{"compound": "Cs2O(0001) on a CaZn2As2(0001) substrate", "method": "r2SCAN+rVV10", "work of separation [J/m²]": 0.398, "shortest distance across [Å]": 3.98, "interface dipole [eV]": -1.80}
{"compound": "MgCdHgSe3", "space_group": "P3m1, #156", "method": "DFT-PBEsol", "formation energy [eV/atom]": -0.7}
{"compound": "Sc3AuAl3Ge2", "space_group": "P-62m, #189", "method": "DFT-r2SCAN", "reflectance (450 nm) [%]": 53, "reflectance (550 nm) [%]": 52, "reflectance (633 nm) [%]": 49, "reflectance (650 nm) [%]": 49}
{"compound": "RbEuPSe4", "space_group": "P21/m, #11", "method": "DFT-HSE06", "computed least direct gap [eV]": 1.57}
{"compound": "TiAl8", "space_group": "I4/mmm, #139", "method": "DFT-r2SCAN", "formation energy [eV/atom]": -0.1}
{"compound": "Ca3NiMnO6", "space_group": "R-3c, #167", "system": "(10-11)-oriented surface, top layer O, then CaNi, from the bulk band edges", "method": "r2SCAN+U", "surface electron affinity [eV]": 2.1}
{"compound": "Aurivillius-phase Bi2W2O9", "space_group": "Pbcn, #60", "method": "DFT-r2SCAN", "volume [Å³/atom]": 14, "measured": "volume 13.41 Å³/atom (298 K, diffraction)"}
{"compound": "HfMnRu2", "space_group": "Fm-3m, #225", "method": "DFT-r2SCAN", "colour CIELAB (L*)": 77, "colour CIELAB (a*)": 1, "colour CIELAB (b*)": 1, "colour CIELAB (C*)": 1}
{"compound": "MgZn2S3", "space_group": "Imm2, #44", "system": "Zn(S), Wyck. 4d, x/a = 0, y/b = 0.17, z/c = 0.26", "method": "r2SCAN with HSE06 band edges", "remark": "further charges may be stable", "zero phonon line (electron capture at charge +2) [eV]": 1.88, "relaxation energy (electron capture at charge +2) [eV]": 0.73, "mean phonon energy (electron capture at charge +2) [meV]": 21, "lower bound on the Huang Rhys factor (electron capture at charge +2)": 34.9, "classical barrier to nonradiative capture (electron capture at charge +2) [eV]": 0.45, "emission peak if radiative (electron capture at charge +2) [eV]": 1.15}
{"compound": "Cs4RhO4", "space_group": "C2/m, #12", "system": "(010)-oriented surface, thickness t = 13.2 Å", "method": "AM05", "net magnetic moment [μB/atom]": 0.3}
{"compound": "C16H15NO2", "space_group": "P-1, #2", "method": "r2SCAN+rVV10", "hole mass (at 6° from [011]) [m_e]": 2.9, "hole mass (at 25° from the normal to the bc plane) [m_e]": 18, "hole mass (at 7° from [11−1]) [m_e]": 32}
{"compound": "P63/mmc InGaO3(0001) on Cm ScAl3N4(010) [wurtzite (11-20)]", "method": "r2SCAN+rVV10", "work of separation [J/m²]": 2.72, "shortest distance across [Å]": 1.72, "interface dipole [eV]": 0.13}